Simulation summary

Task: estimate the RPBE result for AuAg2Sb (P3m1).
Answer: average volume per atom 21 A^3/atom

Task: estimate the GGA-PBE result for ordered Rb0.5K0.5MgF3 (Fm-3m).
Answer: static k value 7

Q: What does GGA-PBEsol give for ordered In0.5Ga0.5N (R3m) (+1.2% uniaxial strain along [0001])?
A: The E(ε) − E(0) is 1.570 meV/atom and the uniaxial stress (tension positive) is 3.310 GPa.

Q: What does GW (G₀W₀@PBE) give for zinc-blende cadmium(II) telluride (+0.5% biaxial strain in the (001) plane)?
A: The theoretical electronic band gap is 1.3 eV.
Experimentally, unstrained CdTe (F-43m) has a band gap of 1.44 eV.